Simulation summary

* HgGeS [P3m1], valence-band holes: HSE06 with spin–orbit coupling Seebeck coefficient (1e+18 cm⁻³ doping, 600 K) 697 μV/K, Seebeck coefficient (1e+19 cm⁻³ doping, 600 K) 499 μV/K, Seebeck coefficient (1e+20 cm⁻³ doping, 600 K) 302 μV/K, Seebeck coefficient (1e+21 cm⁻³ doping, 600 K) 122 μV/K
* Sc4S [R-3m]: DFT-r2SCAN volume 22.8 A^3/atom
* Ni4As [I4/m]: DFT-r2SCAN average Ni Bader charge 0.04 e, average As Bader charge -0.18 e
* anatase (titanium dioxide), P interstitial, in the growth regime where the defect forms most readily: r2SCAN with HSE06 band edges (remark: further charges may be stable) defect formation energy E^f for a mid-gap Fermi level -5.62 eV
* IrPTe [Pmn21]: DFT-PBEsol (remark: without LO-TO splitting) highest Γ-point phonon frequency 415 cm^-1
* (010) Dy3GaS6 surface [Cmc21], terminated by 2 S, with S beneath: DFT-r2SCAN surface energy 0.97 J m⁻²
* CaNi2Al [P63/mmc]: DFT-r2SCAN modulus of rigidity (G) 33.8 GPa, modulus of elasticity 87.3 GPa, Poisson's ratio 0.29, mass per unit volume 4.25 g cm⁻³, bulk modulus of elasticity 65.2 GPa, AU 1.3
* (110) ordered Hg0.5Zn0.5Te surface [Pmc21], HgZnTe2-terminated, with HgZnTe2 beneath, from the bulk band edges: r2SCAN+rVV10 surface electron affinity 4.59 eV
* C2H9N4O4P [Cc]: r2SCAN+rVV10 energy above the convex hull 85 meV/atom, crystal binding energy relative to isolated atoms 4.33 eV atom⁻¹, mass per unit volume 1.75 g cm⁻³
* Lu2Rh2O7 [Fd-3m]: DFT-r2SCAN shortest Rh–O distance 1.98 Å, shortest Lu–O distance 2.17 Å
* Dy3CoGaS7 [P63]: DFT-r2SCAN mass per unit volume 5.72 g cm⁻³
* (10-10) Ca2LaGa6 surface [P6/mmm], thickness t = 19.1 Å: DFT-PBEsol surface energy 1.21 J m⁻²
* Ba2Cu2AlF12 [P-1], at T = 300 K: DFT-r2SCAN median mean free path of heat-carrying phonons 14 nm, median group speed of heat-conducting phonon modes 2.3 km s⁻¹, median phonon lifetime (heat-carrying modes) 5.4 ps
* Y2TaRu5B2 [P4/mbm]: DFT-r2SCAN mean ε2 over 800–2500 nm (interband only, no Drude term) 33
* AgBaCoH6 [F-43m]: DFT-HSE06 mass per unit volume 5.117 g cm⁻³, nearest-neighbor distance averaged over all atoms 1.785 Å, cell parameter a 7.384 Å, average distance from the Ag site to its 12 nearest neighbors 2.628 Å
* Bi6MgO4(PO4)4 [P-1]: r2SCAN with spin–orbit coupling valence-band spin splitting 0.00 meV, VB spin-splitting coefficient α 0.00 eV Å, magnitude of the conduction-band spin splitting 0.00 meV, linear spin-splitting coefficient of the conduction band 0.00 eV Å
* Nb2Mn3Al [P63/mmc]: PET-OMat-S (machine-learned potential) ΔHf -0.29 eV atom⁻¹
* YNiSn3 [I4mm]: DFT-r2SCAN product of resistivity and electron mean free path along the least favourable axis 44.1 ×10⁻¹⁶ Ω m²
* TaNiIrGa [I-4m2]: DFT-r2SCAN calculated energy gap including spin-orbit interaction 0.00 eV
* indium antimonide [P42/mnm]: PET-OMAD-S (machine-learned potential) volume 36.6 A^3/atom; vs observed: InSb (F-43m): volume 33.85 Å³/atom (diffraction)
* calcium tungstate [P2/c]: DFT-r2SCAN Fröhlich coupling constant α for electrons 5.15, electron polaron binding energy Ep 326 meV, dimensionless Fröhlich hole–phonon coupling constant 5.62, effective longitudinal optical phonon frequency 59 meV
* ordered In0.5Al0.5N [Pmc21], Al vacancy defect: r2SCAN with HSE06 band edges zero-phonon line (ZPL) for electron capture at q = +3 1.58 eV, structural relaxation energy after a defect of charge +3 captures an electron 0.52 eV, ⟨ħω⟩ (e⁻ capture, initial q = +3) 76 meV, classical electron capture barrier ΔEb (initial charge +3) 0.54 eV, luminescence band maximum for radiative capture of an electron by the defect with charge +3 1.06 eV, free-to-bound emission linewidth at room temperature (electron capture in charge state +3) 0.49 eV
* Si2N2O [Cmc21], B on Si's site next to C on N's site: DFT-HSE06 (remark: B_Si–C_N can rearrange into a lower defect) μ_spin(q = 0) 0 Bohr magnetons, μ_spin(q = -1) 1 Bohr magnetons, μ_spin(q = -2) 0 Bohr magnetons
* Cu2MgSiO4 [C2/m]: LDA (VWN) calculated band gap 1.47 eV